Computed values

According to r²SCAN, tetragonal HfNb2Ga4 in No. 139 has a cell volume per atom of 16.9 Å³/atom.
According to r2SCAN+rVV10, the (010) surface of Ga2V2O7 in C2/m (12.8 Å film) has a max. atomic spin moment ms of 0.829 μ_B.
According to r2SCAN+rVV10, tetragonal La9Sb5O5 in No. 85 has an average Bader charge of La of 1.75 e, an average Bader charge of Sb of -1.75 e and an average Bader charge of O of -1.39 e.
At the r²SCAN level, monoclinic La2Ni4CuB4 in No. 12 shows a Ni quadrupolar coupling magnitude of 11.0 MHz, a highest nuclear quadrupole resonance frequency of nickel of 5.51 MHz, a Vzz(Cu) of -6.21 ×10²¹ V/m², a copper electric field gradient (EFG) asymmetry parameter of 0.63, a Cu quadrupolar coupling magnitude of 33.0 MHz and a highest nuclear quadrupole resonance frequency of copper of 17.6 MHz.
According to r2SCAN + SOC, n-type carriers in monoclinic Sr2Sb2O2Se3 in No. 12 (remark: The undoped crystal's own electrons and holes change the coefficient by 10 μV/K or more up to 10¹⁸ per cm³ at 900 K, and the second set's often at heavier doping and lower temperature too. Those values hang on the gap, and on giving electrons and holes the same relaxation time. r2SCAN usually makes a gap too narrow. HSE06 gives these bands a gap of 1.12 eV) has a Seebeck coefficient (1e+18 cm⁻³ doping, 900 K) of -517 μV K⁻¹, a Seebeck coefficient (1e+19 cm⁻³ doping, 900 K) of -462 μV K⁻¹, a Seebeck coefficient (1e+20 cm⁻³ doping, 900 K) of -272 μV K⁻¹ and a Seebeck coefficient (1e+21 cm⁻³ doping, 900 K) of -112 μV K⁻¹.
At the r²SCAN level, a film of Ir3La on ZrO2 (remark: a learned potential made the glass; this method failed a lab check: effective work function on HfO₂) shows an effective work function of the metal on the dielectric of 3.84 eV.
At the RPA@r2SCAN level, trigonal ZnHfN2 in No. 156 shows a formation enthalpy of -1.10 eV atom⁻¹.
At the r²SCAN level, cubic TaMnRuSi in No. 216 shows a reflectance at 450 nm of 57 %, a reflectance at 550 nm of 56 %, a reflectance at 633 nm of 53 % and a reflectance at 650 nm of 53 %.
According to r²SCAN, monoclinic LN in No. 12 has a Nb quadrupolar coupling magnitude of 30.6 MHz and a highest nuclear quadrupole resonance frequency of niobium of 5.10 MHz. Experiment gives LiNbO3 (R3c) a quadrupole coupling of 22.02 MHz (for Nb, for ⁹³Nb).
At the r2SCAN+U level, triclinic Sr2CoPdO6 in No. 2 shows a Co quadrupolar coupling magnitude of 143 MHz and a highest nuclear quadrupole resonance frequency of cobalt of 30.7 MHz.
At the revTPSS level, cubic YAuAgAl in No. 216 (at the lattice parameters of YAuAgIn) shows a calculated VBM–CBM gap of 0.00 eV.
According to r2SCAN with HSE06 band edges, the c-BN(110)/AuZn interface (remark: this method failed its lab check) has a Schottky barrier height for electrons of 2.34 eV and a Schottky barrier height for holes of 3.44 eV.
According to CHGNet 0.3.0 (machine-learned potential), rhombohedral KSmO2 in No. 166 (uniaxial strain ∥ [11-20]: +2.25%) has a cell volume per atom of 17.7 Å³/atom.
At the r2SCAN + SOC level, n-type carriers in full-Heusler Ru2TiGe (remark: The undoped crystal's own electrons and holes change the coefficient by 10 μV/K or more up to 10¹⁹ per cm³ at 300 K, up to 10²⁰ at 600 K and up to 10²¹ at 900 K, and the second set's often at heavier doping and lower temperature too. Those values, of which some even have their sign reversed, hang on the gap, and on giving electrons and holes the same relaxation time. HSE06 gives these bands a gap of 0.69 eV) shows a maximum PF/τ at room temperature of 18 ×10¹⁰ W/(m K² s), a maximum PF/τ at 600 K of 59 ×10¹⁰ W/(m K² s) and a maximum PF/τ at 900 K of 89 ×10¹⁰ W/(m K² s).
At the r²SCAN level, tetragonal ZrRu2SiGe in No. 107 shows a formation enthalpy of -0.67 eV atom⁻¹.
According to r2SCAN shifted to the HSE06 gap, rhombohedral Na9ScMo6O24 in No. 148 has a long-wavelength limit of the optical refractive index n∞ of 1.81, an optical dielectric constant of 3.27, a refractive index n (λ = 589 nm) of 1.85, a long-wavelength Δn of 0.016, a birefringence at 589 nm of 0.017 and a V-number of 31.